Calculated properties

crystal, symmetry, system, method, calculated E_g [eV], observed
Cs2CaH2Cl2, I4/mmm, -, HSE06 hybrid DFT, 5.21, -
ScAgSSe, Cm, -2% biaxial strain in the (010) plane, revTPSS, 0.78, -
Ti6CSe2, C2/m, -3.6% biaxial strain in the (001) plane, GGA-PBEsol, 0.00, -
MgLu2O4, Cmce, on the lattice of MgLa2O4, DD-PBE0, 5.14, -
beta-CuCNS, P6_3mc, +3.38% shear strain between [0001] and [11-20], HSE06 hybrid DFT, 3.50, unstrained CuCNS (P63mc): band gap = 3.6 eV
Rb2SiH2F4, C2/m, -, HSE06 hybrid DFT, 7.97, -
Cu3Au-type PtNi3, -, -, HSE06 hybrid DFT, 0.00, -
CsAuTe, Pmma, -, DD-RSH-CAM with spin-orbit coupling, 2.23, -